Calculations on Cl7 Pa1 Rb2 (No. 15) with r2SCAN+rVV10 yield a formation energy of -2.27 eV per atom. With r2SCAN meta-GGA, we obtain for Cr1 Hg1 Np1 O6 (No. 15) a magnetic moment per atom of 0.33 μ_B/atom. Calculations on a Ca-for-La substitution (Ca(La)) in La3 O6 Y1 (No. 148) with the study of a defect (r2SCAN, against HSE06's band edges, with one trapped carrier's self-interaction removed) yield a dopant formation energy ΔEf at EF = E_VBM + Eg/2 of 0.01 eV. Calculations on C2 Fe1 Mg1 O6 (No. 2) with r2SCAN+U yield an electron mass 12° off the [110] direction of 5.7 m₀, an electron mass 21° off the [011] direction of 6.5 m₀ and an electron mass 28° off the [1−10] direction of 13 m₀. Calculations on Ag1 F11 Te2 (No. 46) with r2SCAN meta-GGA yield an electron effective mass of 5.90 m₀. Calculations on K2MgZrSe4 (P2/m) with r2SCAN meta-GGA (remark: doubtful) yield an electron effective mass of 0.56 m₀. With r2SCAN meta-GGA, we obtain for Ag1 Rh3 Sc4 (No. 123) an Im ε_inter at ħω = 0.5 eV of 63, an Im ε_inter at ħω = 0.75 eV of 49, an Im ε_inter at ħω = 1 eV of 33, an Im ε_inter at ħω = 1.25 eV of 23, an Im ε_inter at ħω = 1.5 eV of 16 and an Im ε_inter at ħω = 2 eV of 8.4. Calculations on Ag1 Cu1 F6 Ni1 (No. 2) with r2SCAN+U yield an atomic volume of 12.6 A^3/atom. With r2SCAN meta-GGA, we obtain for B2 La3 N3 (No. 10) a compression modulus of 110 GPa. Calculations on Ir1 Ni2 Rh1 (No. 25) with r2SCAN meta-GGA yield an electric field gradient Vzz at Rh of 0.95 ×10²¹ V/m². Calculations on C6H5NO3 (No. 11) (at 2 GPa) with HSE06+D3 yield an atomic volume of 8.9 A^3/atom. Experiment gives C6H5NO3 (P21/m) at ambient pressure a volume of 9.91 Å³/atom (125 K, diffraction). Calculations on CaFeOSe (Cmc21) with r2SCAN meta-GGA yield a K/G of 2.08, a speed of longitudinal sound waves of 5.02 km s⁻¹, a transverse elastic wave velocity vt of 2.72 km s⁻¹, a mean sound velocity vm of 3.03 km s⁻¹, a θ_Debye of 340 K and a minimum lattice thermal conductivity of 0.82 W m-1 K-1.